First-principles data

compound  space group  case  method  remark  calculated electronic band gap [eV]  expt.
CaZnHf₂N₄  P-3m1, #164  -  r2SCAN  -  1.25  -
CsSbS₂  P2₁/c, #14  -  HSE06  -  2.59  -
LaSc₂F₃At₆  Cm, #8  -  MS2  -  1.57  -
Hf₄Zr₆Ir₉AuGe₂Sb₈  Cm, #8  -  DD-r²SCANH with spin-orbit coupling  -  1.79  -
NiVO(PO₄)₂  Pnma, #62  -  HSE06  -  1.34  -
BaSmAgS3  Cmcm  -  HSE06  4f levels left out  2.44  -
MgIn₂SnO₆  P-3m1, #164  on the lattice of MgGa2SnO6  evGW0@r²SCAN  -  2.74  -
chalcopyrite ZnGeAs₂  I-42d, #122  +0.8% uniaxial strain along [100]  r2SCAN  -  0.55  unstrained ZnGeAs2 (I-42d): band gap = 1.15 eV
Rb2PaI5Br  I4mm  -  r²SCAN+rVV10  -  1.17  -
Ti2NbNi2Zn2  R-3m  -  r2SCAN  -  0.00  -
Ge₂ZnS₂Te  P3m1, #156  on the lattice of Ge2SnS2Te  HSEsol+SOC  -  0.55  -
C₁₃H₁₃Cl₂NO  P2₁, #4  -  r²SCAN+rVV10  -  3.84  -
MgCoF₅  P2₁/c, #14  -  HSE06  -  4.08  -
Ga2Al5As2Sb5  R3m  -  HSE06  -  0.98  -
Hf2ZrC2N  P-3m1  (10-10) surface, 11.3 Å film  r²SCAN+SOC  -  0.00  -
Ca₄Mg₂Sb₃As  Cm, #8  on the lattice of Sr4Mg2Sb3As  mBEEF  -  1.49  -
Cd3SnS2F6  C2/m  -  HSE06  -  3.02  -
CdMn2NAs  Cmcm  -  PBEsol  -  0.00  -
NaCaPuCl₆  P-31c, #163  -  HSE06  -  3.67  -
InBiTe₂  R-3m, #166  -  HSE06  -  0.00  -
Ti₄NiSi₄  Pnma, #62  -  HSE06  -  0.00  -
HfTiO4  Pmma  -  r2SCAN  -  2.45  HfTiO4 (orthorhombic, Pbcn): optical gap = 3.42 eV (film, annealed, indirect allowed transition, XPS Hf:Ti 0.38:0.62, optical absorption)
Ga₄SnO₈  C2/m, #12  -  HSE06  -  4.05  -
Ba₂YAuO₆  P4/mmm, #123  P4/mmm order with 67% unlike pairs  LDA  -  0.00  -